Simulation summary

CsCdIn2Cl5 in I4/mcm | r2SCAN+rVV10 | field gradient Vzz (Cs): -0.68 ×10²¹ V/m² | field gradient's asymmetry (Cs): 0.00 | quadrupole coupling size (Cs): 0.056 MHz | highest NQR line (Cs): 0.012 MHz | field gradient Vzz (Cd): -3.50 ×10²¹ V/m² | field gradient's asymmetry (Cd): 0.00
tetragonal Y$_{2}$LuAlO (yttrium lutetium aluminum oxide) in P4/mmm | MACE-MPA-0 (machine-learned potential) (remark: without LO-TO splitting) | top optical phonon: 361 cm-1
MgGaAl in F-43m | r²SCAN | energy of formation: -0.10 eV/atom
orthorhombic Y$_{2}$Ag$_{4}$Zn$_{3}$ intermetallic in Fmmm | r²SCAN | absorption of a small sphere in water (400 to 700 nm): 23 μm²/μm³ | absorption of a small sphere in water (700 to 1350 nm): 5.0 μm²/μm³
ruthenium in rhodium at 550 K | r²SCAN | free energy of segregation to grain boundaries: -0.090 eV | segregation energy at the deepest site: -0.081 eV | volume added per dissolved atom: -0.249 Å³
monoclinic RhTiTe$_{4}$ (rhodium titanium telluride) in C2/m | r2SCAN+rVV10 | interband ε2 (3 eV): 13 | interband ε2 (5 eV): 6.5
tetragonal YRhSn$_{3}$ intermetallic in I4mm | r²SCAN | unscreened plasma energy of free electrons: 3.45 eV | lowest plasmon: 13.73 eV | sunlight absorbed by an opaque piece: 40 % | daylight through a 10 nm film: 18 % | width of hyperbolic range: 0.00 eV | mean interband ε2 from 800 to 2500 nm: 39
monoclinic KTl$_{2}$ReBr$_{8}$ (potassium thallium rhenium bromide) in P2/m | r2SCAN+rVV10 | states at Fermi level with spin-orbit coupling: 0.24 per eV per atom
monoclinic Ba$_{2}$CaB$_{2}$S$_{6}$ in C2/m, at a temperature of 300 K | r²SCAN | lattice thermal conductivity within one 100 nm grain (a): 1.1 W/(m K) | lattice thermal conductivity within one 100 nm grain (b): 1.1 W/(m K) | lattice thermal conductivity within one 100 nm grain (c): 0.83 W/(m K)
tetragonal PbWO$_{4}$ | r²SCAN | volume: 15.1 Å³/atom; vs measured: volume 14.91 Å³/atom (1 K, diffraction)
Co9InSn2 in P4/mmm | PET-OMat-S (machine-learned potential) | shear modulus (Hill average): 43.62 GPa | Young's modulus (Hill average): 119.0 GPa | elastic constant C11: 173.8 GPa | elastic constant C12: 133.2 GPa | elastic constant C13: 132.4 GPa | elastic constant C33: 172.9 GPa
tetragonal Hf$_{2}$CoRu$_{5}$B$_{2}$ (hafnium cobalt ruthenium boride) in P4/mbm | r²SCAN | nearest neighbours (Ru–B): 2.19 Å | nearest neighbours (Co–Ru): 2.58 Å | nearest neighbours (Hf–B): 2.61 Å
hexagonal MgCu$_{3}$ intermetallic in P6$_{3}$/mmc | r²SCAN | permittivity at 633 nm (ε1): -18 | permittivity at 633 nm (ε2): 6.8
orthorhombic CuBSeS in I2$_{1}$2$_{1}$2$_{1}$, at a temperature of 600 K | r²SCAN | frequency below which heat is carried (50%): 49 cm-1 | frequency below which heat is carried (90%): 93 cm-1
TiMn2 in P63/mmc | r²SCAN | wavelength (dip in reflectance): 480 nm | reflectance (dip in reflectance): 53 %
YScTe3 in P21/m, (10-2) surface, ending in Te over YTe, Sc and Te | r2SCAN+rVV10 | outer atoms move out from slab middle (Te): -0.36 Å
CsErSiS4 in P212121 | r2SCAN+rVV10 and r2SCAN | strongest Raman line: 409 cm-1 | strongest Raman line percent of area: 40 | strongest Raman line efficiency: 340 ×10⁻⁹ per cm per sr | total Raman efficiency: 860 ×10⁻⁹ per cm per sr | mean electronic permittivity: 4.33
CaMg2Se3 in Immm | r²SCAN | theoretical least direct gap slope with log volume: -4.29 eV | hydrostatic bulk modulus: 59.9 GPa
CuZnPdF6 in P-31c | r²SCAN | mean electron mass: 6.50 m_e
monoclinic SrAl$_{2}$SnS$_{6}$ (strontium aluminum tin sulfide) in C2/c | r2SCAN+rVV10 | shear modulus: 26.5 GPa | Young's modulus: 68.7 GPa | Poisson ratio: 0.30 | density: 3.34 g/cm³ | hydrostatic bulk modulus: 56.1 GPa | universal anisotropy index: 0.76
tetragonal Au4FeNi2Ru in P4mm, #99, 2 + 2 superlattice | GGA-PBEsol | density of states within about 0.4 eV of the Fermi level: 0.928 states/eV per atom | spin polarisation near the Fermi level: -25.29 % | largest spin moment on one atom: 2.766 μB
tetragonal NaAg$_{4}$Br$_{5}$ (sodium silver bromide) in I4/mmm, (001) in-plane biaxial strain of +0.8% | HSE | volume: 25.3 Å³/atom
tetragonal KNi$_{2}$Se$_{2}$ (potassium nickel selenide) in I4/mmm, lattice fixed to that of KNi$_{2}$S$_{2}$ | r²SCAN | elastic constant C33: 86.50 GPa | elastic constant C44: 28.46 GPa | Poisson's ratio (Hill average): 0.351 | longitudinal speed of sound in a polycrystal: 4.409 km/s | transverse speed of sound in a polycrystal: 2.114 km/s | elastic Debye temperature: 270.8 K; vs measured: unstrained KNi2Se2 (ThCr2Si2-type tetragonal, I4/mmm): Debye temperature 211 K (powder, calorimetric, specific heat)
Hg3Be2Se4Te in Imm2 | PET-OMAD-S (machine-learned potential) | lowest optical phonon at the zone centre (negative if imaginary): 14.71 cm⁻¹